Calculated properties

revPBE+D3 gives rutile GeO2 (P42/mnm) an a-axis length of 4.451 angstrom and a lattice constant c of 2.900 angstrom. Measurements on it find a = 4.396 Å (298 K, X-ray powder diffraction).
r2SCAN+rVV10 gives ZrSe3(001) with an AuSn(0001) overlayer a shortest film–substrate distance of 2.79 angstrom.